## orthorhombic Rb₂PdBi₂ in #63
r²SCAN+rVV10 results
electrons per atom (filled shells, Rb 4p): 6.0
band centre from the valence band top (filled shells, Rb 4p): -11.97 eV
electrons per atom (filled shells, Pd 4d): 9.4
band centre from the valence band top (filled shells, Pd 4d): -2.02 eV
electrons per atom (filled shells, Bi 6s): 1.8
band centre from the valence band top (filled shells, Bi 6s): -10.16 eV

## orthorhombic KHf₂Se₄ in #63
r²SCAN+rVV10, harmonic results
lowest optical phonon at Γ (negative if imaginary) by r2SCAN: 28 cm⁻¹
highest phonon at Γ without the LO shift by r2SCAN: 235 cm⁻¹
lowest phonon among the waves that double the cell (negative if imaginary) by r2SCAN: 11 cm⁻¹
most imaginary phonon (negative, or 0 if there is none) by r2SCAN: 0 cm⁻¹
top of the phonon spectrum by r2SCAN: 243 cm⁻¹
mean phonon frequency by r2SCAN: 130 cm⁻¹

## monoclinic BeZn₃Se₄ in #6, +0.8% (010) biaxial strain
DFT-r2SCAN results
lowest optical phonon at the zone centre (negative if imaginary): 58.78 cm⁻¹
mean electronic relative permittivity: 6.115
long-wavelength refractive index (mean over directions): 2.473

## La6Sn2N in Fm-3m
DFT-r2SCAN results
largest spin moment within a sphere: 0.07 μB

## orthorhombic ScAgGa in #44
DFT-r2SCAN results
elastic constant (C44): 46.2 GPa
elastic constant (C55): 56.5 GPa
elastic constant (C66): 44.0 GPa

## MgAs2 in I4122, at 3 GPa
DFT-HSE06 results
computed smallest direct gap: 1.562 eV

## orthorhombic ScAlN₂(010) [wurtzite (10-10)] grown on orthorhombic Rb₂PtS₂(001)
r²SCAN+rVV10 results
work of separation: 0.57 J/m²
shortest distance across: 2.83 Å
interface dipole: 1.77 eV

## Zr3Ni3Sb4 in I-43d
DFT-r2SCAN results
gap slope with pressure: 1.1 meV/GPa
computed gap slope with log volume: -0.14 eV
computed least direct gap slope with log volume: -1.27 eV
hydrostatic bulk modulus: 128 GPa

## monoclinic Hf₂N₂O in #12
DFT-r2SCAN results
volume: 11.7 Å³/atom

## orthorhombic Zr₃MoPt₂Si₃ in #38
DFT-HSE06 results
formation energy: -1.14 eV/atom

## tetragonal AlGaAs₂(112) [zincblende (110)]/tetragonal ZnSnAs₂(110) heterojunction, lattice match 3
r²SCAN+rVV10 with HSE06 band edges results
remark: not checked against measurements
valence offset (film less substrate): -0.42 eV
conduction offset (film less substrate): 0.68 eV

## orthorhombic TaNb₂Mo₃ in #51, (001) face, 9.6 Å thick film
DFT-r2SCAN results
surface energy: 3.50 J/m2

## m-disilver dimolybdate
DFT-r2SCAN results
electron density of states mass: 13 m_e
effective density of conduction states at 300 K: 1.1e+21 per cm³
distance to the next conduction band: 0.00 eV
hole mass: 2.9 m_e
hole density of states mass: 5.6 m_e
effective density of valence states at 300 K: 3.3e+20 per cm³

## C4H6CuN8 in P21/c
r²SCAN+rVV10 results
bulk modulus: 18 GPa

## tetragonal BaAu₂Sn₂ in #139
DFT-r2SCAN results
absorption of a small sphere in water (400 to 700 nm): 24 μm²/μm³
absorption of a small sphere in water (700 to 1350 nm): 4.7 μm²/μm³

## beta-palladium monohydride
r²SCANh results
bulk modulus: 191 GPa
lab value: bulk modulus 147 GPa (X-ray diffraction to 100 GPa)

## trigonal LiPdGaF₆ in #163, (101̄0) face, outermost layer LiF₂ (out of LiGaF₄), subsurface GaF₂ (out of LiGaF₄) and Pd₂F₄, from the bulk band edges
DFT-r2SCAN results
surface ionization energy: 8.07 eV

## monoclinic Na₂MgSn₂S₆ in #12
DFT-r2SCAN results
field gradient Vzz (Na): -0.38 ×10²¹ V/m²
field gradient's asymmetry (Na): 0.38
quadrupole coupling size (Na): 0.949 MHz
highest NQR line (Na): 0.486 MHz
field gradient Vzz (Mg): -0.53 ×10²¹ V/m²
field gradient's asymmetry (Mg): 0.38

## tetragonal Hf₂OCl₅ in #139, +2% (001) biaxial strain
DFT-r2SCAN results
volume: 28.3 Å³/atom

## tetragonal Au₂InBS₄ in #82
DFT-PBEsol results
lowest optical phonon at the zone centre (negative if imaginary): -31.67 cm⁻¹

## V2Cu in P21/m
DFT-r2SCAN results
elastic constant (C11): 259 GPa
elastic constant (C12): 94.7 GPa
elastic constant (C13): 118 GPa
elastic constant (C22): 285 GPa
elastic constant (C23): 101 GPa
elastic constant (C33): 276 GPa

## wurtzite boron monophosphide, -2.4% [0001] uniaxial strain
QSGW results
computed band gap: 1.97 eV
lab value: unstrained BP (F-43m): band gap 2.0 eV (300 K)

## CsIr(PO4)2 in C2/m
DFT-HSE06 results
computed band gap: 1.53 eV

## monoclinic Sc₂O₂Te in #15
r²SCAN+rVV10 results
magnetic moment: 0.00 μB/atom